Calculated properties

crystal	space group	case	functional	remark	result	lab value
alpha-NaFeO2-type SrHfN2	R-3m	+2% biaxial strain in the (0001) plane, other dimensions held	LDA	-	energy relative to the unstrained cell 14.54 meV/atom; mean in-plane stress, positive in tension 8.147 GPa	-
ZnB2Se4	Pban, #50	-	G0W0 with spin-orbit coupling	-	calculated band gap 3.27 eV	-
LaY7O12	I212121, #24	mobile holes (h⁺)	r2SCAN with spin–orbit coupling	-	highest power factor over relaxation time (300 K) 6.0 ×10¹⁰ W/(m K² s); highest power factor over relaxation time (600 K) 7.0 ×10¹⁰ W/(m K² s); highest power factor over relaxation time (900 K) 8.3 ×10¹⁰ W/(m K² s)	-
Ag2ZnGeTe4	Pc, #7	-	perturbation theory (r2SCAN)	-	electronic permittivity, as AMSET was given it 10.5	-
CaWO4 (calcium tungstate)	I41/a, #88	mobile holes (h⁺)	r2SCAN with spin–orbit coupling	-	Seebeck coefficient at 900 K (doping 1e+18 per cm³) 850 μV/K; Seebeck coefficient at 900 K (doping 1e+19 per cm³) 651 μV/K; Seebeck coefficient at 900 K (doping 1e+20 per cm³) 453 μV/K; Seebeck coefficient at 900 K (doping 1e+21 per cm³) 256 μV/K	-
Ba2PCl(10-14) [R-3m] with a BaHBr(001) [P4/nmm] overlayer	-	-	r2SCAN+rVV10 with HSE06 band edges	-	valence offset (film less substrate) -1.60 eV; conduction offset (film less substrate) 0.66 eV	-
Cs2Te2S	Pnma, #62	-	r2SCAN+rVV10	-	largest acousto-optic figure of merit for longitudinal sound 10151.6 10⁻¹⁵ s³/kg; largest Brillouin figure n⁷p²/ρv 7401.7 10⁻⁹ m² s/kg; change of the mean refractive index with pressure 267.95 10⁻³ per GPa; largest stress-optic coefficient 922.9 per TPa	-
Sr6AmO8	Fm-3m, #225	-	r²SCAN	-	site moments (Am) 4.60 μB	-
Cs3TlIn2O6	C2/m, #12	-	r²SCAN	-	mean distance from Tl to its 6 nearest neighbours 2.351 Å; mean distance from In to its 6 nearest neighbours 2.256 Å	-
Hf2ZrIrAg2Al3	Amm2, #38	-	r²SCAN	-	states at the Fermi level 0.59 per eV per atom	-
DyMoO4Cl	C2/m, #12	nitrogen replacing oxygen (N(O)), Wyckoff position 8j (0.2, 0.31, 0.15), chemical potential limit giving the lowest defect formation energy	r2SCAN with HSE06 band edges	-	formation energy with Fermi level at valence band top (charge +1) 1.82 eV; formation energy with Fermi level at valence band top (charge 0) 3.11 eV; formation energy with Fermi level at valence band top (charge -1) 4.65 eV	-
CaZrAs	Cmme, #67	-	r²SCAN	-	density 4.55 g/cm³; cohesive energy 4.20 eV/atom; states at Fermi level 0.349 per eV per atom	-
ZrTeO5	C2/c	electrons	HSE06 with spin–orbit coupling	-	Seebeck coefficient at 600 K (doping 1e+18 per cm³) -514 μV/K; Seebeck coefficient at 600 K (doping 1e+19 per cm³) -318 μV/K; Seebeck coefficient at 600 K (doping 1e+20 per cm³) -140 μV/K	-
LuP5O14	C2/c, #15	-	r²SCAN	-	energy above hull 0.0 meV/atom; cohesive energy 5.57 eV/atom; density 3.65 g/cm³	-
Cu5Si (pentacopper silicide)	Cm, #8	-	MS-B86bl	-	density of states within about 0.4 eV of the Fermi level 0.300 states/eV per atom	-
Zr2Pd3Si4	Cmce, #64	-	r²SCAN	-	interband ε2 (3 eV) 15; interband ε2 (5 eV) 9.9	-
InAs0.25Sb0.75/In0.875Ga0.125Sb on InAs0.25Sb0.75(001)	-	-	HSE06 with spin–orbit coupling	a layer has next to no gap	electron barrier from the first layer into the second 0.251 eV; hole barrier from the first layer into the second -0.135 eV; calculated first layer's gap -0.051 eV; calculated second layer's gap 0.065 eV	-
WTeO6	Cmmm, #65	under biaxial strain of -1.6% in the (100) plane	PBEsol	-	volume 14.2 Å³/atom	-
Ca3FeAlSi3O12	Ia-3	-	r2SCAN+U	-	distance to the next valence band of its spin 0.00 eV	-
Rb2NaIn3Te6	Fmmm, #69	-	r2SCAN+rVV10 with the gap of HSE06, with independent particles	-	film's extinction coefficient k at 248 nm 1.56; film's refractive index n at 248 nm 2.83	-
Mg2TeS	R3m	-	r²SCAN	-	powder d 3.76 pm/V; largest d with pump and harmonic polarised alike 5.15 pm/V; Miller ratio 0.088 pm/V	-
Sr2Al2O5	Immm, #71	-	HSE06+BSE	-	binding energy of the lowest direct exciton 1.000 eV; refractive index at 589 nm with excitons 1.722	-
SnGe2Si	I-42d, #122	CB electrons	r2SCAN with spin–orbit coupling	The undoped crystal's own electrons and holes change the coefficient by 10 μV/K or more up to 10¹⁸ per cm³ at 600 K and up to 10¹⁹ at 900 K, and the second set's often at heavier doping and lower temperature too. Those values hang on the gap, and on giving electrons and holes the same relaxation time. r2SCAN usually makes a gap too narrow. HSE06 gives these bands a gap of 0.92 eV	highest power factor over relaxation time (with a coefficient of at least 100 microvolt per K, 300 K) 20 ×10¹⁰ W/(m K² s)	-
Ca2MgSi2O7	P-421m	-	revPBE	-	elastic constant C33 130 GPa; elastic constant C44 14.5 GPa; elastic constant C66 57.3 GPa	C33 151 GPa (295 K, piezoelectric resonance), C44 30 GPa (295 K, piezoelectric resonance), C66 54 GPa (295 K, piezoelectric resonance)
sillenite-type Bi12TiO20	-	-	r²SCAN	-	mean Bader charge (Bi) 1.89 e; mean Bader charge (Ti) 2.18 e; mean Bader charge (O) -1.24 e	-
Cmcm ScGe(111) on C2/m In2Ge2O7(111)	-	-	r2SCAN+rVV10	this method failed a lab check: work of separation	work of separation 2.11 J/m²	-
BaLaI5	C2/c	-	PET-OMat-S (machine-learned potential)	-	volume 41.5 Å³/atom	-
Y7Rh3	P63mc, #186	(10-10) facet	r²SCAN	-	surface energy 1.05 J/m2	-
Hf2ZrRh	P4/mmm, #123	+1.6% axial strain in the [110] direction	PET-MAD-S 1.6 (machine-learned potential)	-	volume 20.0 Å³/atom	-
TaB3	C2/m, #12	-	r²SCAN	-	field gradient Vzz (Ta) 1.36 ×10²¹ V/m²; field gradient's asymmetry (Ta) 0.67; quadrupole coupling size (Ta) 105 MHz; highest NQR line (Ta) 21.3 MHz	-
TiV5	Cmmm, #65	-	r²SCAN	-	net magnetic moment 0.00 μB/atom	-
MgSc2O4	Imma, #74	-	PBEsol	-	bulk modulus 160 GPa	-